DFT results

chalcopyrite silver gallium ditelluride by PET-OMAD-S (machine-learned potential) -> Hill shear modulus 17.33 GPa, Hill Young's modulus E$_H$ 46.19 GPa, stiffness matrix element C11 61.95 GPa, stiffness matrix element C12 39.60 GPa, stiffness matrix element C13 38.43 GPa, stiffness matrix element C33 57.89 GPa
In2GaAlSb4 (R3m) by MACE-MPA-0 (machine-learned potential) -> Hill shear modulus 20.44 GPa, Hill Young's modulus E$_H$ 53.11 GPa, stiffness matrix element C11 76.52 GPa, stiffness matrix element C12 29.32 GPa, stiffness matrix element C13 25.20 GPa, stiffness matrix element C33 84.15 GPa
rock salt lanthanum monoselenide by PET-OMAD-S (machine-learned potential) -> Hill shear modulus 18.89 GPa, Hill Young's modulus E$_H$ 52.79 GPa, stiffness matrix element C11 181.2 GPa, stiffness matrix element C12 37.68 GPa, stiffness matrix element C44 4.12 GPa, Poisson's ratio (Hill) 0.397
antifluorite dilithium sulfide by PBEsol -> Hill shear modulus 33.78 GPa, Hill Young's modulus E$_H$ 80.07 GPa, stiffness matrix element C11 86.23 GPa, stiffness matrix element C12 20.45 GPa, stiffness matrix element C44 34.39 GPa
zinc-blende GaP (F-43m), -3% biaxial strain in the (111) plane by PBEsol -> Hill shear modulus 54.38 GPa, Hill Young's modulus E$_H$ 138.8 GPa, strain energy 23.70 meV atom⁻¹, Poisson's ratio (Hill) 0.276, speed of sound (longitudinal, polycrystalline) 6.349 km s⁻¹; vs experimental value: unstrained GaP (F-43m): shear modulus = 55.3 GPa (isotropic average of measured elastic constants), Young's modulus = 140 GPa, Poisson's ratio = 0.31 (single crystal), longitudinal speed of sound = 6.32 km/s (298 K)
LiBSnO$_4$ (I-4, no. 82) by PBEsol -> Hill shear modulus 40.55 GPa, Hill Young's modulus E$_H$ 104.4 GPa, stiffness matrix element C11 147.8 GPa, stiffness matrix element C12 48.07 GPa, stiffness matrix element C13 61.75 GPa
chalcopyrite cadmium silicon diarsenide by SevenNet-0 (machine-learned potential) -> Hill shear modulus 17.42 GPa, Hill Young's modulus E$_H$ 47.50 GPa, stiffness matrix element C11 79.14 GPa, stiffness matrix element C12 53.04 GPa, stiffness matrix element C13 48.53 GPa, stiffness matrix element C33 66.94 GPa
HfTiSi4 (F222) by MACE-MPA-0 (machine-learned potential) -> Hill shear modulus 94.68 GPa, Hill Young's modulus E$_H$ 235.7 GPa, Poisson's ratio (Hill) 0.244, speed of sound (longitudinal, polycrystalline) 6.728 km s⁻¹, polycrystalline transverse sound velocity 3.912 km s⁻¹, θ$_D$ from elastic constants 522.2 K
face-centered cubic titanium by EAM (force field) -> Hill shear modulus 34.02 GPa, Hill Young's modulus E$_H$ 91.52 GPa, stiffness matrix element C11 119.9 GPa, stiffness matrix element C12 87.81 GPa, stiffness matrix element C44 55.98 GPa; vs experimental value: Ti (P63/mmc): shear modulus = 43.8 GPa (293 K, isotropic aggregate), Young's modulus = 116 GPa (ultrasonic pulse-echo)
L12 Tl$_3$La by PET-OMAD-S (machine-learned potential) -> Hill shear modulus 18.95 GPa, Hill Young's modulus E$_H$ 50.19 GPa, stiffness matrix element C11 66.74 GPa, stiffness matrix element C12 37.97 GPa, stiffness matrix element C44 22.80 GPa, Poisson's ratio (Hill) 0.324
PbAs$_2$O$_6$ (P-31m, no. 162) by PBEsol -> Hill shear modulus 58.63 GPa, Hill Young's modulus E$_H$ 152.0 GPa, stiffness matrix element C11 272.0 GPa, stiffness matrix element C12 113.2 GPa, stiffness matrix element C13 67.26 GPa, stiffness matrix element C33 149.2 GPa
lithium hydrogen fluoride (LiHF$_2$) (R-3m, no. 166) by PBEsol -> Hill shear modulus 19.51 GPa, Hill Young's modulus E$_H$ 52.08 GPa, stiffness matrix element C11 73.34 GPa, stiffness matrix element C12 22.35 GPa, stiffness matrix element C13 31.18 GPa